DFT results

formula	space group	system	measured	theory	result
triclinic Bi4Re2O13 (bismuth rhenium oxide)	P-1	-	-	a learned potential, harmonic, at constant volume, on a structure that the potential relaxed and DFT didn't	harmonic heat capacity at 298 K by a learned potential 369 J/(mol K)
rhombohedral WTeO6	R-3	element: Te	-	r2SCAN, harmonic	ratio of the lowest phonon gap's upper edge to its lower (1 if there is no gap) by r2SCAN 1.2; zero-point energy by r2SCAN 76.1 meV per atom; vibrational entropy at 298 K by r2SCAN 135.2 J/(mol K); mean frequency of Te's vibrations by r2SCAN 263 cm⁻¹; mean force constant of Te by r2SCAN 696 N/m; root-mean-square displacement of Te along one axis at 0 K by r2SCAN 0.0267 Å
trigonal MgCdS2 (magnesium cadmium sulfide)	P3m1	-	-	PET-OMAD-S (machine-learned potential)	entropy at 298.15 K 126.88 J/(mol K)
AlAg	P4/mmm	-	-	DFT-PBEsol	mean linear thermal expansion coefficient at 300 K 20.52 10⁻⁶/K; mean Grüneisen parameter at 300 K 2.586; heat capacity at constant pressure at 300 K 50.16 J/(mol K); entropy at 298.15 K 74.76 J/(mol K)
monoclinic Cu2PtCl6 (copper platinum chloride)	C2/m	-	-	a learned potential, harmonic, at constant volume, on a structure that the potential relaxed and DFT didn't	harmonic heat capacity at 298 K by a learned potential 206.1 J/(mol K)
KBSe2	Fddd	element: K	-	a learned potential, harmonic, on a structure that the potential relaxed and DFT didn't	ratio of the lowest phonon gap's upper edge to its lower (1 if there is no gap) by a learned potential 2.1; zero-point energy by a learned potential 44.1 meV per atom; vibrational entropy at 298 K by a learned potential 135.6 J/(mol K); mean frequency of K's vibrations by a learned potential 91 cm⁻¹; root-mean-square displacement of K along one axis at 298 K by a learned potential 0.186 Å
wurtzite aluminum phosphide (AlP)	-	-	AlP (F-43m): standard entropy = 11.3 cal/(mol K) (298 K), heat capacity = 42.2 J/(mol K) (300 K)	PET-MAD, harmonic (on a structure that the potential relaxed and DFT didn't)	ratio of the lowest phonon gap's upper edge to its lower (1 if there is no gap) by a learned potential 1; zero-point energy by a learned potential 56.9 meV per atom; vibrational entropy at 298 K by a learned potential 40.8 J/(mol K); harmonic heat capacity at 298 K by a learned potential 41.0 J/(mol K)
2H-lead iodide (PbI2)	-	-	standard entropy = 175 J/(mol K) (298.15 K, evaluated compilation)	PBEsol, harmonic	ratio of the lowest phonon gap's upper edge to its lower (1 if there is no gap) by PBEsol 1.35; zero-point energy by PBEsol 11.7 meV per atom; vibrational entropy at 298 K by PBEsol 174.9 J/(mol K)
orthorhombic Ca-Ag-Sn compound CaAgSn	Pnma	-	-	a learned potential, quasi-harmonic to first order, at constant pressure, on a structure that the potential relaxed and DFT didn't	heat capacity at constant pressure at 300 K by a learned potential 74.1 J/(mol K)
trigonal CaBe2As2 (calcium beryllium arsenide)	P-3m1	-	-	DFT-PBEsol	entropy at 298.15 K 121.05 J/(mol K)
monoclinic LiBH4 (lithium borohydride)	Cc	-	LiBH4 (Pnma): standard entropy = 75.84 J/(mol K) (298.15 K, quoted from the HSC 5.1 thermochemical database)	a learned potential, harmonic, on a structure that the potential relaxed and DFT didn't	ratio of the lowest phonon gap's upper edge to its lower (1 if there is no gap) by a learned potential 2.24; zero-point energy by a learned potential 190.2 meV per atom; vibrational entropy at 298 K by a learned potential 68.4 J/(mol K)
delafossite copper aluminum oxide (CuAlO2)	R-3m	at 2 GPa	CuAlO2 (R-3m) at ambient pressure: standard entropy = 67 J/(mol K) (298 K)	DFT-PBEsol	entropy at 298.15 K 64.28 J/(mol K)
Li4Pd2HF	P-6m2	-	-	a learned potential, harmonic, at constant volume, on a structure that the potential relaxed and DFT didn't	harmonic heat capacity at 298 K by a learned potential 155.2 J/(mol K)
BeInAlTe4	I-4	-	-	PBEsol, harmonic	top of the phonon spectrum by PBEsol 476 cm⁻¹; most imaginary phonon (negative, or 0 if there is none) by PBEsol 0 cm⁻¹; frequency of the lowest optical phonon at the zone's centre by PBEsol (negative if imaginary) 58 cm⁻¹; harmonic heat capacity at 298 K by PBEsol 160.3 J/(mol K); mean frequency of In's vibrations by PBEsol 115 cm⁻¹; root-mean-square displacement of In along one axis at 298 K by PBEsol 0.119 Å
cubic Zr3TiN4 (zirconium titanium nitride)	Pm-3m	-	-	PET-OMAD-S (machine-learned potential)	mean linear thermal expansion coefficient at 300 K 6.862 10⁻⁶/K; mean Grüneisen parameter at 300 K 1.719; heat capacity at constant pressure at 300 K 157.68 J/(mol K); entropy at 298.15 K 149.68 J/(mol K)
B2 TiRu	-	-	-	DFT-PBEsol	mean linear thermal expansion coefficient at 300 K 6.397 10⁻⁶/K; mean Grüneisen parameter at 300 K 1.671; heat capacity at constant pressure at 300 K 46.18 J/(mol K); entropy at 298.15 K 52.14 J/(mol K)
TaMoSn	Pnma	element: Sn	-	a learned potential, harmonic, at constant volume, on a structure that the potential relaxed and DFT didn't	harmonic heat capacity at 298 K by a learned potential 71.7 J/(mol K)
monoclinic NaLi2Y3S6 (sodium lithium yttrium sulfide)	C2/m	-	-	PET-OMAD-S (machine-learned potential)	mean linear thermal expansion coefficient at 300 K 29.21 10⁻⁶/K; mean Grüneisen parameter at 300 K 2.052; heat capacity at constant pressure at 300 K 292.6 J/(mol K); entropy at 298.15 K 360.6 J/(mol K)
tetragonal TiTaC2 (titanium tantalum carbide)	P4/mmm	-	-	DFT-PBEsol	entropy at 298.15 K 64.48 J/(mol K)
chalcopyrite copper indium telluride (CuInTe2)	-	at 1.5 GPa	CuInTe2 (I-42d) at ambient pressure: standard entropy = 180.8 J/(mol K) (298 K, integrated from measured Cp, low-temperature calorimetry); CuInTe2 (chalcopyrite, I-42d) at ambient pressure: linear thermal expansion coefficient = 7.1 10⁻⁶/K (300 K)	PET-OMAD-S (machine-learned potential)	lowest optical phonon at the zone centre (negative if imaginary) 42.54 cm⁻¹; mean linear thermal expansion coefficient at 300 K 4.724 10⁻⁶/K; mean Grüneisen parameter at 300 K 0.574; heat capacity at constant pressure at 300 K 96.60 J/(mol K); entropy at 298.15 K 174.00 J/(mol K)
Co2ZrSi2	I4/mmm	at 5 GPa	-	DFT-PBEsol	lowest optical phonon at the zone centre (negative if imaginary) 183.9 cm⁻¹; mean linear thermal expansion coefficient at 300 K 6.521 10⁻⁶/K; mean Grüneisen parameter at 300 K 1.580; heat capacity at constant pressure at 300 K 107.20 J/(mol K); entropy at 298.15 K 109.50 J/(mol K)
trigonal CaGaSiH	P3m1	-	-	DFT-PBEsol	lowest optical phonon at the zone centre (negative if imaginary) 160.4 cm⁻¹; mean linear thermal expansion coefficient at 300 K 14.40 10⁻⁶/K; thermal expansion coefficient across the c axis at 300 K 9.136 10⁻⁶/K; thermal expansion coefficient along the c axis at 300 K 24.92 10⁻⁶/K; mean Grüneisen parameter at 300 K 1.222; heat capacity at constant pressure at 300 K 76.08 J/(mol K)
tetragonal BaMg5Sb4 (barium magnesium antimonide)	I-4m2	element: Ba	-	a learned potential, harmonic, on a structure that the potential relaxed and DFT didn't	ratio of the lowest phonon gap's upper edge to its lower (1 if there is no gap) by a learned potential 1.18; zero-point energy by a learned potential 28.6 meV per atom; vibrational entropy at 298 K by a learned potential 377 J/(mol K); mean frequency of Ba's vibrations by a learned potential 56 cm⁻¹; root-mean-square displacement of Ba along one axis at 298 K by a learned potential 0.149 Å
trigonal B2AlP2Sb	P3m1	-	-	PET-OMAD-S (machine-learned potential)	lowest optical phonon at the zone centre (negative if imaginary) 93.55 cm⁻¹; mean linear thermal expansion coefficient at 300 K 4.593 10⁻⁶/K; thermal expansion coefficient across the c axis at 300 K 6.447 10⁻⁶/K; thermal expansion coefficient along the c axis at 300 K 0.886 10⁻⁶/K; mean Grüneisen parameter at 300 K 0.763; heat capacity at constant pressure at 300 K 113.34 J/(mol K)